Computed values

r²SCAN gives the (101) surface of HfVSi [P4/nmm] (ending in Hf over Hf) an E_vac − EF of 3.72 eV. r²SCAN gives Ba5SSe4 [Immm] (+0.8% uniaxial strain along [010]) an E(ε) − E(0) of 0.593 meV/atom and a σ_uniaxial (tensile > 0) of 0.649 GPa. r²SCAN predicts that B4Pu [P4/mbm, #127] has a modulus of elasticity in shear of 170 GPa, a modulus of elasticity in tension of 387 GPa, a Poisson's ratio σ of 0.14, a D_calc of 9.33 g/cm^3, a bulk modulus B of 179 GPa and an elastic anisotropy (universal index) of 0.12. When B4Pu (P4/mbm) is measured, the density is 9.36 g/cm³ (tetragonal). r2SCAN+rVV10 with HSE06 band edges predicts that the hexagonal NbN(10-10)/cubic CdSe(110) interface (remark: this method failed a lab check: a barrier's change between two metals on one substrate) has a Schottky barrier height for electrons of 0.70 eV and a Schottky barrier height for holes of 0.69 eV. LDA predicts that HgMg2S4Zn [P3m1, #156] (1 GPa) has a computed Eg (direct) of 1.026 eV. r²SCAN gives La2MgSn8 [P4/mmm, #123] a reflectivity at 450 nm of 67 %, a reflectivity at 550 nm of 71 %, a reflectivity at 633 nm of 74 % and a reflectivity at 650 nm of 75 %. DSH gives H12O9TeZn [R3, #146] (3 GPa) a computed Eg (direct) of 7.785 eV. r2SCAN with HSE06 band edges predicts that interstitial hydrogen (H_i) in AlF6Li3 [Pna21, #33] (at the chemical potential limit most favorable to the defect) has a formation energy for EF in the middle of the band gap of 1.78 eV. GFN1-xTB (tight binding) predicts that Cu6Pt [R-3, #148] has a bulk modulus B0 of 86 GPa. r2SCAN+rVV10 predicts that amorphous Hf77Al15Zr8 oxynitride with 22% N (remark: a learned potential made the glass) has a ⟨Z*⟩ of Al of 3.01 e, a ⟨Z*⟩ of Hf of 4.93 e, a ⟨Z*⟩ of N of -3.10 e, a ⟨Z*⟩ of O of -2.56 e and a ⟨Z*⟩ of Zr of 5.07 e. r²SCAN gives BiO5PbV [P-1, #2] a bulk modulus B0 of 23 GPa. r2SCAN+rVV10 predicts that the Au(001)–CuAl2-structured W2B(101) interface has a work of separation W_sep of 3.54 J/m2, an adhesion energy Wad (capped at twice the metal's surface energy) of 2.79 J/m2, a wetting angle of 0 degrees and an interface distance d_int of 1.96 Å. OFR2 predicts that chalcopyrite ZnSnAs2 [I-42d] has a computed energy gap of 0.15 eV. In the lab, ZnSnAs2 (I-42d) shows a band gap of 0.7 eV (polycrystal, thermal gap from Arrhenius slope of high-temperature conductivity). rVV10 predicts that AlGaTe2 [Cm] (remark: without LO-TO splitting) has a highest-frequency Γ mode without LO–TO splitting of 358 1/cm. r²SCAN gives AgGaS2 [P3m1, #156] (+1.5% [11-20] uniaxial strain) (remark: doubtful: the cells may differ in a second way, such as a distortion that only some of them made, so their differences needn't come from the stated change) an effective mass of electrons of 0.36 m_0. r²SCAN gives CLa2N2O4Si [P-1, #2] a main component Vzz of the EFG tensor at Si of -2.60 ×10²¹ V/m², an electric field gradient asymmetry η at the silicon nucleus of 0.40, a main component Vzz of the EFG tensor at C of -4.12 ×10²¹ V/m² and an electric field gradient asymmetry η at the carbon nucleus of 0.07. r²SCAN gives BaLa [P4/nmm] a normalized volume derivative of the magnetic moment, (V/M)(dM/dV) of 1.85. r2SCAN+rVV10 gives I-42d CuAlS2(101) on Pnma YScO3(001) a work of separation W_sep of 1.69 J/m2, a closest atomic contact across the interface of 1.76 Å and an interface dipole potential step ΔV of 2.30 eV. r2SCAN+U shifted to the HSE06 gap predicts that CaCl6NaU [P-31c, #163] has a RI (long-wavelength limit) of 1.71, an optical permittivity ε_opt of 2.92, a refractive index at a wavelength of 589 nm of 1.75, a birefringence in the long-wavelength limit of 0.036, a birefringence at 589 nm of 0.042 and a νd of 20. r2SCAN+U gives langasite Ba3Fe3NbO14Si2 a specific heat at constant volume at 298 K of 0.449 J g⁻¹ K⁻¹. r2SCAN+rVV10 predicts that 4H SiC(11-20) on Pna21 ZnSiN2(010) has a work of separation W_sep of 4.67 J/m2, a closest atomic contact across the interface of 1.77 Å and an interface dipole potential step ΔV of 0.847 eV. r²SCAN gives the (101) surface of D022 NbPd3 [I4/mmm] (ending in Pd over Nb) an E_vac − EF of 4.49 eV. r2SCAN+rVV10 predicts that InK2Te4Tl [I-42m, #121] has an electron effective mass for density of states calculations of 0.25 m_0, a NC (300 K) of 3.2e+18 per cm³, an energy of the next conduction band above the lowest one of 2.17 eV, a valence-band hole effective mass of 0.70 m_0, a density-of-states mass md* for holes of 1.9 m_0 and a valence band effective density of states Nv at 300 K of 6.7e+19 per cm³. r²SCAN predicts that Ir4La4NiPd [C2/m, #12] has an enthalpy of formation of -0.69 eV/atom.